compound & space group & system & method & remark & result & experiment \\
\hline
Li2PdBr5 & Cmcm & - & r2SCAN+rVV10 & - & volume per atom 25.6 Å³ per atom & - \\
Ag2ZnCoF6 & P21/c & - & HSE06 & - & computed electronic band gap 2.99 eV & - \\
Hf$_5$TaFe$_6$ & Cmmm & - & r2SCAN & - & net magnetic moment μ 0.00 μB/atom & - \\
RbPdVS$_4$ & I4/mcm & - & r2SCAN+rVV10 & - & V$_{zz}$(Rb) 2.97 ×10²¹ V/m²; EFG asymmetry (Rb) 0.00; Rb quadrupolar coupling constant C$_Q$ (absolute value) 9.58 MHz; highest NQR transition frequency for Rb 4.79 MHz; V$_{zz}$(V) 0.118 ×10²¹ V/m²; EFG asymmetry (V) 0.00 & - \\
SrCu$_4$F$_{12}$ & Im-3 & - & r2SCAN & - & Cu quadrupolar coupling constant C$_Q$ (absolute value) 76.1 MHz; highest NQR transition frequency for Cu 38.0 MHz; V$_{zz}$(F) 18.6 ×10²¹ V/m²; EFG asymmetry (F) 0.11 & - \\
Se2S & C2 & O on S's site, in the growth that favours it most & r2SCAN+rVV10 with HSE06 band edges & - & formation energy (charge +2, Fermi level at VBM) 1.82 eV; formation energy (charge +1, Fermi level at VBM) 1.77 eV; formation energy (charge 0, Fermi level at VBM) 1.23 eV; formation energy (charge -1, Fermi level at VBM) 2.81 eV; formation energy (charge -2, Fermi level at VBM) 4.54 eV & - \\
RbAuPaTe3 & Cmcm & - & r2SCAN+rVV10 & - & number of electrons in occupied 4p states per Rb atom 6.0; occupied Rb 4p band centre relative to the VBM -11.86 eV; number of electrons in occupied 5d states per Au atom 9.7; occupied Au 5d band centre relative to the VBM -4.48 eV; number of electrons in occupied 6d states per Pa atom 2.6; number of electrons in occupied 5f states per Pa atom 1.9 & - \\
RbSnBrCl$_2$ & P2$_1$/m & - & HSE06 & - & computed E$_g$^dir 3.61 eV; computed E$_g$^SOC 3.48 eV; computed lowest direct bandgap including spin-orbit interaction 3.54 eV & - \\
NaCN$_2$H & Pbcm & - & r2SCAN & - & elastic constant C$_{44}$ 13.2 GPa; elastic constant C$_{55}$ 13.7 GPa; elastic constant C$_{66}$ 15.6 GPa & - \\
Fe(SCN)$_2$ & C2/m & - & HSE06 & - & computed electronic band gap 2.98 eV & band gap = 3.2 eV (powder, diffuse reflectance) \\
RbAgSc2S4 & P-6m2 & on the lattice of RbKSc2S4 & r2SCAN & - & min. optical phonon freq. at Γ (imag. as negative) -30.57 cm^-1; ε$_∞$ (isotropic average) 5.913; n$_{avg}$ (long-wavelength limit, mean over directions) 2.432; Δn (n$_e$ − n$_o$) -0.234 & - \\
ZnAs$_2$ & P2$_1$/c & structure from r2SCAN relaxation & HSE06 & - & computed electronic band gap 0.94 eV & band gap = 0.9 eV (298 K) \\
ZnRh$_2$Se$_4$ & Fd-3m & $\mathrm{Br_{Se}}$ defect, at the defect's most favorable μ limit & r2SCAN with HSE06 band edges & further charges may be stable & midgap formation energy 0.74 eV & - \\
PrYbSe3 & Cmcm & at 300 K & r2SCAN+rVV10 & - & median speed of heat-carrying phonons along the lowest-κ direction 1.2 km s⁻¹; median relaxation time of heat-carrying phonons along the lowest-κ direction 12 ps & - \\
Sc6Te2Se & C2/m & (010) surface, 3.8 Å film & HSE06 & doubtful & surface electron affinity (EA) 2.85 eV & - \\
EuIr$_2$P$_2$ & P3$_2$21 & - & r2SCAN & without LO-TO splitting & maximum zone-center phonon frequency (no LO-TO splitting) 505 cm^-1 & - \\
Ba3Sr5Mo8O24 & P222 & - & r2SCAN+U & - & formation energy relative to the convex hull 7 meV atom⁻¹; theoretical density 6.31 g/cm3 & - \\
Li$_2$CN$_2$ & I4/mmm & - & r2SCAN & - & average Bader charge of Li 0.89 e; average Bader charge of C 1.75 e; average Bader charge of N -1.76 e & - \\
MnInO$_3$ & P6$_3$cm & at a temperature of 600 K & r2SCAN+U & - & cutoff frequency for 50% of the phonon heat transport 59 cm^-1; cutoff frequency for 90% of the phonon heat transport 231 cm^-1 & - \\
RbNaCuBr$_4$ & P-1 & - & r2SCAN+U+rVV10 & - & Θ$_{CW}$ -12 K & - \\
CsAmS$_2$ & R-3m & - & r2SCAN+rVV10 & - & volume per atom 30.1 Å³ per atom & - \\
Rh$_7$Ag & Fm-3m & - & LDA+SOC & - & volume per atom 13.5 Å³ per atom & - \\
PbSe$_2$ & I4/mcm & $\mathrm{Ti_{Pb}}$ defect, on 1 of 8 sublattice sites & HSE06 & doubtful: it includes the strain energy of another functional's geometry & energy of substitution -0.03 eV & - \\
Li$_8$PtO$_6$ & R-3 & - & r2SCAN & - & static k value 9.9 & - \\